NbW2 (space group P-3m1, No. 164)
functional: PBEsol
density of states within about 0.2 eV of the Fermi level: 0.442 states/eV per atom
mean Fermi velocity: 8.054 10⁵ m/s
Drude plasma energy (mean over directions): 7.807 eV
Drude plasma energy (in the basal plane): 7.835 eV
Drude plasma energy (along c): 7.752 eV
resistivity times mean free path, ρλ (mean over directions): 7.838 10⁻¹⁶ Ω m²

rock-salt TiN (space group Fm-3m)
functional: r2SCAN
density of states within about 0.2 eV of the Fermi level: 0.409 states/eV per atom
mean Fermi velocity: 7.266 10⁵ m/s
Drude plasma energy (mean over directions): 7.870 eV
resistivity times mean free path, ρλ (mean over directions): 5.992 10⁻¹⁶ Ω m²
experimental value: plasma energy = 7 eV

Heusler ScPd2Ga
functional: LDA
density of states within about 0.2 eV of the Fermi level: 0.477 states/eV per atom
mean Fermi velocity: 6.240 10⁵ m/s

Hf2Ge (space group I4/mcm, No. 140)
functional: LDA
density of states within about 0.2 eV of the Fermi level: 0.402 states/eV per atom

fcc titanium, +0.8% biaxial strain parallel to (111)
functional: r2SCAN
density of states within about 0.2 eV of the Fermi level: 1.584 states/eV per atom
mean Fermi velocity: 3.426 10⁵ m/s
Drude plasma energy (mean over directions): 5.555 eV
Drude plasma energy (in the basal plane): 5.565 eV
Drude plasma energy (along c): 5.536 eV
resistivity times mean free path, ρλ (mean over directions): 6.043 10⁻¹⁶ Ω m²
experimental value: unstrained Ti (P63/mmc): plasma energy = 2.52 eV (Drude fit by eye to infrared optical constants)

Heusler MgNi2In
functional: r2SCAN
density of states within about 0.2 eV of the Fermi level: 0.590 states/eV per atom
mean Fermi velocity: 5.683 10⁵ m/s

Ti2CSn MAX phase (space group P63/mmc)
functional: LDA
density of states within about 0.2 eV of the Fermi level: 0.447 states/eV per atom

CsCl-type AgCd, +2.4% uniaxial strain parallel to [111]
functional: PBEsol
density of states within about 0.2 eV of the Fermi level: 0.247 states/eV per atom
mean Fermi velocity: 15.43 10⁵ m/s
Drude plasma energy (mean over directions): 9.232 eV
Drude plasma energy (in the basal plane): 9.229 eV
Drude plasma energy (along c): 9.239 eV
resistivity times mean free path, ρλ (mean over directions): 8.868 10⁻¹⁶ Ω m²